First-principles data

Calculations on CeCdF6 [#31] with DFT-r2SCAN yield a bulk modulus of 74 GPa.

Calculations on Co5Al3O12 [#7] with DFT-HSE06 yield a bulk modulus in HSE06 of 274 GPa, a shear modulus in HSE06 of 174 GPa and a Young's modulus in HSE06 of 431 GPa.

Calculations on CsCrCl3 [#140] with HSE06+D3 yield a formation energy of -1.89 eV per atom.

Calculations on SnGeOF2 [#12] with rev-vdW-DF2 yield a net magnetic moment of 0.00 μB per atom.

With DFT-PBEsol, we obtain for CaAl2Ge2 [#164] a volume of 21.1 Å³ per atom. As measured, it has a volume of 21.68 Å³/atom (293 K, diffraction).

With r2SCAN+U, we obtain for Sr2NiIrO6 [#12] a largest atomic moment of 1.69 μB, a magnetisation of 0.00 T and a lead of parallel spins over the best other order of -12 meV per magnetic atom.

Calculations on Lu2CBr2 [R-3m] with r2SCAN+rVV10 yield a barrier to sliding of 1.06 meV/Å².

Calculations on Cs4TiGeO6 [Cmc21] with DFT-HSE06 yield a computed least direct gap of 5.38 eV.

With DFT-r2SCAN, we obtain for LiRhS2 [#164] a formation energy of -0.97 eV per atom.

Calculations on YInV2O8 [#82] with DFT-PBEsol yield a mean electronic relative permittivity of 5.525 and a long-wavelength refractive index (mean over directions) of 2.350.

Calculations on beta-TlInS2 with DFT-HSE06 yield a computed least direct gap of 2.15 eV and a computed band gap with spin-orbit coupling of 2.05 eV. When TlInS2 (C2/c) is measured, the smallest direct gap is 2.28 eV (monoclinic layered, 300 K, optical measurements) and the band gap is 2.28 eV (layered, fundamental absorption edge).

With DFT (LDA), we obtain for ZnSe [#194] an energy relative to the zinc blende structure of 167.8 meV/atom.

With r2SCAN+rVV10 fit to orders, mean field, we obtain for Mn2FeSbO6 [#146] (transition: Curie) a mean-field Curie temperature by the fit to orders of 735 K.

Calculations on KFeP [#129] with DFT-r2SCAN yield an energy above competing phases of -34 meV/atom.

With DFT (LDA), we obtain for HgZn2S3 [#156] a computed band gap of 0.64 eV.

With DFT-PBE, we obtain for Co2VO5 [#2] a density of 5.52 g/cm³, an energy above competing phases of 52 meV/atom, a cohesive energy of 5.40 eV/atom and a states at Fermi level of 0.41 per eV per atom.